Sodium (Na)
Electron affinity: 53 kJ/mol

Magnesium (Mg)
Electron affinity: no stable anion

Aluminum (Al)
Electron affinity: 42 kJ/mol

Silicon (Si)
Electron affinity: 134 kJ/mol

Phosphorus (P)
Electron affinity: 72 kJ/mol

Sulfur (S)
Electron affinity: 200 kJ/mol